ZrTlNaF6 (P-31c, No. 163) | hybrid DFT (HSE06) | calculated band-gap energy: 6.75 eV
CdHg2Zn2S5 (Imm2), on the lattice of CdHg2Zn2Se5 | r²SCAN0 | calculated band-gap energy: 1.96 eV
hexagonal close-packed Rh, under an applied pressure of 4 GPa | DFT (LDA) | calculated band-gap energy: 0.00 eV [experiment: Rh (Fm-3m) at ambient pressure: band gap = 0 eV (a metal, no gap)]
RhIr2Fe (I-4m2, No. 119), under an applied pressure of 2 GPa | hybrid DFT (HSE06) | calculated band-gap energy: 0.00 eV
Cu2ZrTe2Se (C2/m) | hybrid DFT (HSE06) | calculated band-gap energy: 0.70 eV
Co2La (R3m, No. 160) | DFT (r2SCAN) | calculated band-gap energy: 0.00 eV
LaRbSe4 (P4/nbm, No. 125) | hybrid DFT (HSE06) | calculated band-gap energy: 1.63 eV
ScBiO4 (P2/c, No. 13) | hybrid DFT (HSE06) | calculated band-gap energy: 2.79 eV